Calculated properties

Rb3Mo2Br9 (space group P63/mmc) by r2SCAN+U+rVV10 and HSE06 => electronic permittivity 3.41, ionic permittivity 3.25, refractive index 1.85, birefringence 0.078, reflectance below the gap 0.089, electronic polarisability 47.6 Å³ per formula unit
Mg3ZnV8O16 (space group C2), at 600 K by r2SCAN+U => cubic forces at classical thermal displacements percent of harmonic 23, four phonon percent of heat carrying phonons scattering 7, tunnelling percent of conductivity 7
Ca3Al2O6 (space group R-3) by r2SCAN+rVV10 => volume 13.6 Å³/atom; vs measured: Ca3Al2O6 (Pm-3m): volume = 13.43 Å³/atom (diffraction)
Li2CaI4 (space group P4122) by r2SCAN+rVV10 => energy of formation -1.56 eV/atom
Y3Ni8Zn (space group R3m) by r²SCAN => volume 14.3 Å³/atom
(101) Ta3B2 surface (space group P4/mbm) by r²SCAN => surface energy 3.70 J/m2
C4H4Li2O6 (space group C2221), at 300 K by r2SCAN+rVV10 => cubic forces at classical thermal displacements percent of harmonic 13
(20-1) Na2ZnGe3 surface (space group Cm) by RPBE (remark: relaxed again to a volume 10% larger than its try's) => adsorption energy of N by RPBE 0.47 eV
BaNpO2(PO4)·H2O (space group P21/c) by r2SCAN+U => energy of formation -2.66 eV/atom
La2NiAgZn (space group P21/m) by r²SCAN => elastic constant (C46) 3.3 GPa
LaPb3/AlN(10-10) by r²SCAN => interface energy 1.33 J/m²
PbCd2HgSe4 (space group I-42m) by MACE-MPA-0 (machine-learned potential) => elastic Debye temperature 103.9 K
(331) Heusler Co2TiSn surface (space group Fm-3m) by r²SCAN => surface energy 2.25 J/m2
MgSnVF6 (space group P-31c) by r2SCAN+U => mean spins with what they induce (V) 3 μB
Pd5In (space group Cmmm) by r²SCAN => states at the Fermi level 0.77 per eV per atom
CrTiO4 (space group P21/c), start: HSE06 by DFT (HSE06) => band gap of the HSE06 run from which G0W0 starts 1.08 eV
K2CaZn2Te4 (space group C2/m) by r²SCAN => energy of formation -1.12 eV/atom
Sr2GaBiAs (space group P21/m) by r2SCAN+rVV10 => states at the Fermi level per eV per atom of its element (Sr 4d) 0.34, states at the Fermi level per eV per atom of its element (Ga 4s) 0.11, states at the Fermi level per eV per atom of its element (Ga 4p) 0.48, states at the Fermi level per eV per atom of its element (Bi 6s) 0.034, states at the Fermi level per eV per atom of its element (Bi 6p) 0.33, states at the Fermi level per eV per atom of its element (As 4s) 0.005
Ba2Pt6AlSi (space group R-3m) by r²SCAN => shear modulus 29.0 GPa, Young's modulus 80.3 GPa, Poisson ratio 0.39, density 11.7 g/cm³, hydrostatic bulk modulus 116 GPa, universal anisotropy index 1.5
InGa2Al3As6 (space group P3m1), +1.6% uniaxial strain along [11-20] by PBEsol => volume 24.0 Å³/atom
Ba3SrNb2O9 (space group P-3m1), +6.75% shear strain between [0001] and [11-20] by PET-MAD-S 1.6 (machine-learned potential) => energy relative to the unstrained cell 12.88 meV/atom, shear stress 3.936 GPa
SrBiMn2O6 (space group I4mm) by r²SCAN => largest atomic moment 2.95 μB, magnetisation 0.70 T, size of the spin polarisation at Fermi level 100 %, lead of parallel spins over the best other order 38 meV per magnetic atom
zincblende aluminum nitride by r²SCAN => refractive index 2.063; vs measured: AlN (wurtzite, P63mc): refractive index = 2.25 (at 400 nm)
beta-Ga2Se3 (space group Cc), Ti substituting for Ga (site 2 of 2), 1 in 12 by HSE06 => computed gap between filled and empty levels 1.960 eV, net spin moment of the cell 1 μB, largest spin moment on one atom 0.852 μB
cadmium antimonide (CdSb) (space group Pbca) by HSE06+D3 => volume 27.6 Å³/atom; vs measured: volume = 28.46 Å³/atom (diffraction)
Cs3TlTe2O8 (space group P-3m1) by HSE06 => computed band gap 3.90 eV
P-3m1 PdTe2(0001) on P63/mmc MoTe2(0001) by r2SCAN+rVV10 => shortest distance across 3.66 Å, interface dipole 0.320 eV
Mn5Al6 (space group Immm) by PBEsol => net moment 0.99 μB/atom
NaBa3TaO6 (space group R-3c), K on Ba's site by r2SCAN with HSE06 band edges => unpaired electrons (charge +1) 0.00, unpaired electrons (charge 0) 1, unpaired electrons (charge -1) 0.00
Cu3Ni (space group Pm-3m), on the lattice of Cu3Al by r²SCAN => density of states within about 0.2 eV of the Fermi level 0.559 states/eV per atom, mean Fermi velocity 4.152 10⁵ m/s, largest spin moment on one atom 0.000 μB
Sc8Cu2Ag (space group C2/m) by r²SCAN => field gradient Vzz (Cu) -2.59 ×10²¹ V/m², field gradient's asymmetry (Cu) 0.87, quadrupole coupling size (Cu) 13.8 MHz, highest NQR line (Cu) 7.72 MHz, field gradient Vzz (Ag) -2.26 ×10²¹ V/m², field gradient's asymmetry (Ag) 0.84
SrRuGa2 (space group R-3m) by r²SCAN => field gradient Vzz (Sr) -3.49 ×10²¹ V/m², field gradient's asymmetry (Sr) 0.00, quadrupole coupling size (Sr) 25.8 MHz, highest NQR line (Sr) 4.30 MHz, field gradient Vzz (Ru) 2.39 ×10²¹ V/m², field gradient's asymmetry (Ru) 0.00